Q: What does r2SCAN+DMFT at 600 K with a fixed double counting, paramagnetic give for V2CAs [P63/mmc]?
A: The paramagnet's gap by DMFT is 0.0 eV, the mass enhancement by DMFT is 1.20, the electronic heat capacity coefficient γ by DMFT, per formula unit is 7.7 mJ/(mol K²), the largest instantaneous local moment along one axis by DMFT is 1.77 μB and the paramagnet's largest lasting local moment along one axis by DMFT is 0.10 μB.
In experiments on it, the band gap is 0 eV (MAX phase, a metal, no gap) and the Sommerfeld coefficient is 11.68 mJ/(mol K²) (MAX phase, low-temperature heat capacity).

Task: estimate the r2SCAN+DMFT at 600 K with a fixed double counting, paramagnetic result for AlCTi2 MAX phase [P6_3/mmc].
Answer: paramagnet's gap by DMFT 0.0 eV, mass enhancement by DMFT 1.11, electronic heat capacity coefficient γ by DMFT, per formula unit 3.1 mJ/(mol K²), largest instantaneous local moment along one axis by DMFT 1.54 μB and paramagnet's largest lasting local moment along one axis by DMFT 0.07 μB
In the lab, AlCTi2 (P63/mmc) shows a band gap of 0 eV (MAX phase, a metal, no gap) and a Sommerfeld coefficient of 4.6 mJ/(mol K²) (MAX phase, low-temperature heat capacity).

Task: estimate the PBEsol+DMFT at 600 K with a fixed double counting, paramagnetic result for L10 NiPt [P4/mmm].
Answer: paramagnet's gap by DMFT 0.0 eV, mass enhancement by DMFT 1.55, electronic heat capacity coefficient γ by DMFT, per formula unit 13.7 mJ/(mol K²), largest instantaneous local moment along one axis by DMFT 1.07 μB and paramagnet's largest lasting local moment along one axis by DMFT 0.31 μB
Experimentally, Pt0.5Ni0.5 (alloy, disordered fcc, Fm-3m) has a band gap of 0 eV (a metal, no gap) and a Sommerfeld coefficient of 12.81 mJ/(mol K²) (polycrystal, disordered, low-temperature specific heat).

Task: estimate the PBEsol+DMFT at 600 K with a fixed double counting, paramagnetic result for 1T-NbTe2.
Answer: paramagnet's gap by DMFT 0.0 eV, mass enhancement by DMFT 1.14, electronic heat capacity coefficient γ by DMFT, per formula unit 5.9 mJ/(mol K²), instantaneous local moment by DMFT 1.773 μB and lasting local moment by DMFT 0.23 μB
In the lab, NbTe2 (C2/m) shows a band gap of 0 eV (a metal, no gap) and a Sommerfeld coefficient of 3 mJ/(mol K²).

Task: estimate the PBEsol+DMFT at 600 K with a fixed double counting, paramagnetic result for Ni3In [P63/mmc].
Answer: paramagnet's gap by DMFT 0.0 eV, mass enhancement by DMFT 1.78, electronic heat capacity coefficient γ by DMFT, per formula unit 27.1 mJ/(mol K²), largest instantaneous local moment along one axis by DMFT 1.00 μB and paramagnet's largest lasting local moment along one axis by DMFT 0.17 μB
In the lab, it shows a band gap of 0 eV (a metal, no gap) and a Sommerfeld coefficient of 51.6 mJ/(mol K²) (with the phonons' share taken from Ni₃Sn, at a low temperature, from the heat capacity, on a sintered polycrystal).

Q: What does PBEsol+DMFT at 600 K with a fixed double counting, paramagnetic give for rock salt NV (double counting: fixed, bands: pbesol, kelvin: 600)?
A: The paramagnet's gap by DMFT is 0.0 eV, the mass enhancement by DMFT is 1.58, the electronic heat capacity coefficient γ by DMFT, per formula unit is 6.5 mJ/(mol K²), the paramagnet's largest lasting local moment along one axis by DMFT is 0.45 μB and the largest instantaneous local moment along one axis by DMFT is 1.81 μB.
In experiments on NV (B1, Fm-3m), the Sommerfeld coefficient is 8.6 mJ/(mol K²) (low-temperature specific heat). In experiments on NV (NaCl type, Fm-3m), the band gap is 0 eV (a metal, no gap).

Task: estimate the PBEsol+DMFT at 600 K with a fixed double counting, paramagnetic result for YCoGe [Pnma].
Answer: paramagnet's gap by DMFT 0.0 eV, mass enhancement by DMFT 1.40, electronic heat capacity coefficient γ by DMFT, per formula unit 6.8 mJ/(mol K²), largest instantaneous local moment along one axis by DMFT 1.47 μB and paramagnet's largest lasting local moment along one axis by DMFT 0.30 μB
Experimentally, YCoGe (Pnma) has a band gap of 0 eV (a metal, no gap) and a Sommerfeld coefficient of 6.6 mJ/(mol K²) (below 10 K, from the specific heat, on a single crystal).

Task: estimate the PBEsol+DMFT at 600 K with U = 4.3 eV, J = 0.57 eV and a fixed double counting, paramagnetic result for Cr2AlC MAX phase [P63/mmc] (u: 4.3, j: 0.57, double counting: fixed, bands: pbesol, kelvin: 600).
Answer: paramagnet's gap by DMFT 0.0 eV, mass enhancement by DMFT 1.28, electronic heat capacity coefficient γ by DMFT, per formula unit 9.3 mJ/(mol K²), paramagnet's largest lasting local moment along one axis by DMFT 0.28 μB and largest instantaneous local moment along one axis by DMFT 1.864 μB
Measurements on Cr2AlC (Cr2AlC type, P63/mmc) find a Sommerfeld coefficient of 17.148 mJ/(mol K²) (specific heat). Measurements on Cr2AlC (MAX phase, P63/mmc) find a band gap of 0 eV (a metal, no gap).

Q: What does r2SCAN+DMFT at 600 K with U = 7 eV and a fixed double counting, paramagnetic give for Bi2MnTi4 [I4/mcm] (u: 7.0, double counting: fixed, bands: r2scan, kelvin: 600)?
A: The paramagnet's gap by DMFT is 0.0 eV, the mass enhancement by DMFT is 1.49, the electronic heat capacity coefficient γ by DMFT, per formula unit is 29.8 mJ/(mol K²), the paramagnet's largest lasting local moment along one axis by DMFT is 0.43 μB and the largest instantaneous local moment along one axis by DMFT is 2.08 μB.
Measurements on Bi2MnTi4 (I4/mcm) find a band gap of 0 eV (a metal, no gap) and a Sommerfeld coefficient of 56.98 mJ/(mol K²) (above the magnetic order at 1.9 K, from 10 to 18 K, from the heat capacity, on a single crystal).

Task: estimate the PBEsol+DMFT at 600 K with a fixed double counting, paramagnetic result for Ti3AlC2 [P63/mmc].
Answer: paramagnet's gap by DMFT 0.0 eV, mass enhancement by DMFT 1.11, electronic heat capacity coefficient γ by DMFT, per formula unit 4.6 mJ/(mol K²), instantaneous local moment by DMFT 1.535 μB and lasting local moment by DMFT 0.07 μB
Experiment gives Ti3AlC2 (P63/mmc) a band gap of 0 eV (MAX phase, a metal, no gap) and a Sommerfeld coefficient of 4.5 mJ/(mol K²) (MAX phase, low-temperature heat capacity).

Q: What does r2SCAN+DMFT at 600 K with a fixed double counting, paramagnetic give for 3R-NbSe2 [R3m] (double counting: fixed, kelvin: 600)?
A: The paramagnet's gap by DMFT is 0.0 eV, the mass enhancement by DMFT is 1.22, the electronic heat capacity coefficient γ by DMFT, per formula unit is 8.3 mJ/(mol K²), the paramagnet's largest lasting local moment along one axis by DMFT is 0.30 μB and the largest instantaneous local moment along one axis by DMFT is 1.68 μB.
As measured, NbSe2 (P63/mmc) has a Sommerfeld coefficient of 20.49 mJ/(mol K²). As measured, NbSe2 (trigonal prismatic polymorph) has a band gap of 0 eV (a metal, no gap).

Q: What does r2SCAN+DMFT at 600 K with a fixed double counting, paramagnetic give for 2H-NbS2 (double counting: fixed, bands: r2scan, kelvin: 600)?
A: The paramagnet's gap by DMFT is 0.0 eV, the mass enhancement by DMFT is 1.20, the electronic heat capacity coefficient γ by DMFT, per formula unit is 7.6 mJ/(mol K²), the paramagnet's largest lasting local moment along one axis by DMFT is 0.24 μB and the largest instantaneous local moment along one axis by DMFT is 1.68 μB.
Experiment gives NbS2 (P63/mmc) a band gap of 0 eV (a metal, no gap) and a Sommerfeld coefficient of 18.39 mJ/(mol K²) (below 10 K, from the heat capacity, on a polycrystal).

Task: estimate the PBEsol+DMFT at 600 K with a fixed double counting, paramagnetic result for AlCNb2 MAX phase [P6_3/mmc].
Answer: paramagnet's gap by DMFT 0.0 eV, mass enhancement by DMFT 1.08, electronic heat capacity coefficient γ by DMFT, per formula unit 4.4 mJ/(mol K²), largest instantaneous local moment along one axis by DMFT 1.70 μB and paramagnet's largest lasting local moment along one axis by DMFT 0.06 μB
In the lab, it shows a band gap of 0 eV (a metal, no gap) and a Sommerfeld coefficient of 6 mJ/(mol K²) (MAX phase, low-temperature heat capacity).

Task: estimate the PBEsol+DMFT at 600 K with a fixed double counting, paramagnetic result for Ti3P-type Nb3Si [P42/n].
Answer: paramagnet's gap by DMFT 0.0 eV, mass enhancement by DMFT 1.09, electronic heat capacity coefficient γ by DMFT, per formula unit 6.2 mJ/(mol K²), largest instantaneous local moment along one axis by DMFT 1.74 μB and paramagnet's largest lasting local moment along one axis by DMFT 0.07 μB
In the lab, it shows a band gap of 0 eV (Ti3P type, a metal, no gap). In the lab, Nb3Si (A15, Pm-3n) shows a Sommerfeld coefficient of 24 mJ/(mol K²).

Task: estimate the PBEsol+DMFT at 600 K with U = 8 eV and a fixed double counting, paramagnetic result for CCr2Ga [P6_3/mmc] (u: 8.0, double counting: fixed, bands: pbesol, kelvin: 600).
Answer: paramagnet's gap by DMFT 0.0 eV, mass enhancement by DMFT 2.00, electronic heat capacity coefficient γ by DMFT, per formula unit 19.0 mJ/(mol K²), paramagnet's largest lasting local moment along one axis by DMFT 0.90 μB and largest instantaneous local moment along one axis by DMFT 2.19 μB
Experiment gives CCr2Ga (Cr2AlC type, P63/mmc) a band gap of 0 eV (a metal, no gap) and a Sommerfeld coefficient of 20.248 mJ/(mol K²) (specific heat).

Task: estimate the r2SCAN+DMFT at 600 K with a fixed double counting, paramagnetic result for Sn5Ti6 [P6_3/mmc] (double counting: fixed, bands: r2scan, kelvin: 600).
Answer: paramagnet's gap by DMFT 0.0 eV, mass enhancement by DMFT 1.26, electronic heat capacity coefficient γ by DMFT, per formula unit 32.0 mJ/(mol K²), paramagnet's largest lasting local moment along one axis by DMFT 0.24 μB and largest instantaneous local moment along one axis by DMFT 1.65 μB
As measured, Sn5Ti6 (P63/mmc) has a band gap of 0 eV (a metal, no gap) and a Sommerfeld coefficient of 40 mJ/(mol K²) (at a low temperature, from the heat capacity).

Q: What does r2SCAN+DMFT at 600 K with a fixed double counting, paramagnetic give for NiSi [C2/m] (double counting: fixed, bands: r2scan, kelvin: 600)?
A: The paramagnet's gap by DMFT is 0.0 eV, the mass enhancement by DMFT is 1.12, the electronic heat capacity coefficient γ by DMFT, per formula unit is 1.3 mJ/(mol K²), the paramagnet's largest lasting local moment along one axis by DMFT is 0.03 μB and the largest instantaneous local moment along one axis by DMFT is 0.94 μB.
As measured, NiSi (Pnma) has a band gap of 0 eV (a metal, no gap) and a Sommerfeld coefficient of 1.73 mJ/(mol K²).

Q: What does r2SCAN+DMFT at 600 K with a fixed double counting, paramagnetic give for B20 CoSi [P2_13] (double counting: fixed, bands: r2scan, kelvin: 600)?
A: The paramagnet's gap by DMFT is 0.0 eV, the mass enhancement by DMFT is 1.28, the electronic heat capacity coefficient γ by DMFT, per formula unit is 0.9 mJ/(mol K²) and the paramagnet's largest lasting local moment along one axis by DMFT is 0.05 μB.
In the lab, CoSi (B20, P213) shows a Sommerfeld coefficient of 1.1 mJ/(mol K²).

Task: estimate the PBEsol+DMFT at 600 K, paramagnetic result for orthorhombic CaVO3 [Pnma] (double counting: following, kelvin: 600).
Answer: paramagnet's gap by DMFT 0.0 eV, mass enhancement by DMFT 2.00, electronic heat capacity coefficient γ by DMFT, per formula unit 12.8 mJ/(mol K²), paramagnet's largest lasting local moment along one axis by DMFT 0.50 μB and largest instantaneous local moment along one axis by DMFT 1.57 μB
In experiments on CaVO3 (Pnma), the Sommerfeld coefficient is 9.25 mJ/(mol K²) (below 20 K, by heat-pulse calorimetry, on a polycrystal).

Q: What does r2SCAN+DMFT at 600 K with a fixed double counting, paramagnetic give for LaFe4Sb12 [Im-3]?
A: The paramagnet's gap by DMFT is 0.0 eV, the mass enhancement by DMFT is 1.46, the electronic heat capacity coefficient γ by DMFT, per formula unit is 43.0 mJ/(mol K²), the instantaneous local moment by DMFT is 1.651 μB and the lasting local moment by DMFT is 0.35 μB.
As measured, it has a band gap of 0 eV (a metal, no gap) and a Sommerfeld coefficient of 122.1 mJ/(mol K²) (at low temperatures, by thermal-relaxation calorimetry, on a polycrystal).

Task: estimate the PBEsol+DMFT at 600 K with a fixed double counting, paramagnetic result for CuFe2Ge2 [Pmma].
Answer: paramagnet's gap by DMFT 0.0 eV, mass enhancement by DMFT 2.14, electronic heat capacity coefficient γ by DMFT, per formula unit 25.5 mJ/(mol K²), largest instantaneous local moment along one axis by DMFT 1.98 μB and paramagnet's largest lasting local moment along one axis by DMFT 1.03 μB
As measured, it has a band gap of 0 eV (a metal, no gap) and a Sommerfeld coefficient of 25.2 mJ/(mol K²) (at a low temperature, from the heat capacity, on a polycrystal).

Task: estimate the PBEsol+DMFT at 600 K with a fixed double counting, paramagnetic result for CaCu5-type Ni5Th.
Answer: paramagnet's gap by DMFT 0.0 eV, mass enhancement by DMFT 1.54, electronic heat capacity coefficient γ by DMFT, per formula unit 34.9 mJ/(mol K²), largest instantaneous local moment along one axis by DMFT 1.04 μB and paramagnet's largest lasting local moment along one axis by DMFT 0.14 μB
In the lab, Ni5Th (P6/mmm) shows a band gap of 0 eV (Haucke compound, a metal, no gap) and a Sommerfeld coefficient of 38.28 mJ/(mol K²) (Haucke compound, polycrystal, low-temperature calorimetry).

Q: What does PBEsol+DMFT at 600 K with a fixed double counting, paramagnetic give for FeSi [Pm-3m] (double counting: fixed, bands: pbesol, kelvin: 600)?
A: The paramagnet's gap by DMFT is 0.0 eV, the mass enhancement by DMFT is 1.30, the electronic heat capacity coefficient γ by DMFT, per formula unit is 2.0 mJ/(mol K²), the paramagnet's largest lasting local moment along one axis by DMFT is 0.10 μB and the largest instantaneous local moment along one axis by DMFT is 1.56 μB.
As measured, FeSi (cubic) has a band gap of 0.06 eV (approximate, at or below 100 K; gap disappears on warming). As measured, FeSi (cubic, P213) has a Sommerfeld coefficient of 5.1 mJ/(mol K²) (linear term below 0.1 K, from defect-induced carriers).

Task: estimate the r2SCAN+DMFT at 600 K with a fixed double counting, paramagnetic result for B2Cr [R-3m] (double counting: fixed, bands: r2scan, kelvin: 600).
Answer: paramagnet's gap by DMFT 0.0 eV, mass enhancement by DMFT 1.28, electronic heat capacity coefficient γ by DMFT, per formula unit 3.0 mJ/(mol K²), paramagnet's largest lasting local moment along one axis by DMFT 0.32 μB and largest instantaneous local moment along one axis by DMFT 1.93 μB
As measured, B2Cr (P6/mmm) has a band gap of 0 eV (a metal, no gap) and a Sommerfeld coefficient of 13.59 mJ/(mol K²).